r2SCAN meta-GGA predicts that phosphorus trioxide (space group Fd-3m) (spin-unpolarized) has a volume per atom of 19 A^3/atom. Experiment gives P4O6 (P21/m) a volume of 16.60 Å³/atom (diffraction).
r2SCAN meta-GGA gives AgTe2O6 (space group P-31m) a 2p orbital population per O atom (occupied states) of 4.8 and an occupied O 2p band centre relative to E_F of -5.38 eV.
GW (G0W0 from r2SCAN) predicts that Ga3B2As4Sb (space group Cm) has a computed bandgap of 1.2 eV.
rVV10 gives Ti3S3SeTe2 (space group P31m) (remark: without LO-TO splitting) a highest phonon wavenumber at q = 0 (without LO–TO splitting) of 336 cm^-1.
r2SCAN meta-GGA predicts that Mg3Ag5In (space group P63/mcm) has a ratio of absorption cross-section to particle volume for a small sphere suspended in water at wavelengths of 400 to 700 nm of 13 μm²/μm³ and a ratio of absorption cross-section to particle volume for a small sphere suspended in water at wavelengths of 700 to 1350 nm of 2.7 μm²/μm³.
HSEsol+SOC predicts that ordered In0.5Al0.5Sb0.25As0.75 (space group Cm) has a volume per atom of 26 A^3/atom.
r2SCAN meta-GGA predicts that copper germanide (space group Imm2) has a mean Bader effective charge Q_B of Cu of 0.02 e and a mean Bader effective charge Q_B of Ge of -0.06 e.
r2SCAN meta-GGA predicts that YMgGaS4 (space group Imma) has a static dielectric constant κ of 13.
r2SCAN meta-GGA predicts that Gd3ScO6 (space group R-3) has a hull distance of 0.0 meV atom⁻¹, an atomisation energy per atom of 7.08 eV atom⁻¹ and a D_calc of 6.93 g/cc.
r2SCAN shifted to the HSE06 gap + SOC gives Sr2Bi2O2Se3 (space group C2/m) a computed E_onset − E_g of 0.05 eV, an absorption threshold for vertical transitions at α = 10 μm⁻¹ of 1.95 eV and an ideal solar cell efficiency for a 0.5 μm thick absorber with direct absorption only of 31.0 %.
r2SCAN meta-GGA gives SnIrS (space group P21/c) (at 300 K) a force from third-order IFCs as % of that from second-order IFCs at classical thermal displacements of 15, a 100 × τ_4ph⁻¹/τ_total⁻¹ for heat-carrying modes of 3 and a 100 × κ_C/(κ_P + κ_C) of 1.
r2SCAN meta-GGA predicts that Pd6BiSb (space group Pmma) has a shortest Pd–Sb bond length of 2.79 Å, a d_NN(Pd–Pd) of 2.82 Å and a shortest Pd–Bi bond length of 2.87 Å.
HSE06 hybrid DFT predicts that Ta6FeP2 (space group P-62m) has a volume per atom of 16 A^3/atom.
r2SCAN+rVV10 gives BaZn(CO3)2 (space group R3) an E_f of -2.0 eV atom⁻¹.
r2SCAN meta-GGA predicts that FeNiHf2O6 (space group R3) has an optical transition energy (median) of 7.219 eV.
r2SCAN + SOC predicts that Hf6CrRu5 (space group Immm) has an orbital moment of Cr for c-axis magnetisation of -0.087 μB and a m_orb(Cr) for M ∥ b of -0.095 μB.